DFT results

LaCuGa₂Al (space group I4̄m2, No. 119)
functional: r2SCAN
⟨V_Bader⟩(La): 22.5 Å^3
⟨V_Bader⟩(Cu): 17.0 Å^3
⟨V_Bader⟩(Ga): 22.6 Å^3
⟨V_Bader⟩(Al): 11.0 Å^3

RbMgAgTe₂ (space group I4̄m2, No. 119)
functional: PBEsol
minimum optical phonon frequency ω_min at the Γ point (imaginary modes negative): 47.28 1/cm
mean electronic dielectric constant ε∞: 6.351
polarization-averaged long-wavelength refractive index: 2.520

spinel Rb₂Hg(CN)₄
functional: r2SCAN+rVV10
elastic modulus c11: 22.1 GPa
elastic modulus c12: 14.9 GPa
elastic modulus c44: 1.6 GPa

Ba₂HgTaO₆ (space group R3̄, No. 148)
functional: r2SCAN+rVV10
ρ: 8.44 g/cc
cohesive energy (E_coh): 5.59 eV atom⁻¹
density of states at the Fermi energy: 0.33 per eV per atom

FeRuRh₂ (space group P4/mmm, No. 123), 99Ru Mössbauer spectrum
functional: r2SCAN
chemical isomer shift of Ru relative to ruthenium metal: -0.06 mm/s
Ru quadrupole coupling constant: -0.14 mm/s
EFG tensor eigenvalue Vzz for Ru: -1.75 ×10²¹ V/m²
(Vxx − Vyy)/Vzz at the Ru site: 0.00

C₂H₈ClN₅O (space group P1̄, No. 2), -4.5% uniaxial strain along [001]
functional: r2SCAN+D3(BJ)
cell volume per atom: 9.4 Å3/atom
measured: unstrained C2H8ClN5O (P-1): volume = 9.67 Å³/atom (120 K, diffraction)

CrSnTe3 (space group R-3)
functional: r2SCAN+SOC
orbital moment of Te for c-axis magnetisation: 0.010 μ_B

Ga (001) (Cmce)/K₂HgO₂ (001) (I4/mmm) junction
functional: r2SCAN+rVV10
remark: this method failed a lab check: work of separation
interfacial work of separation: 0.485 J/m2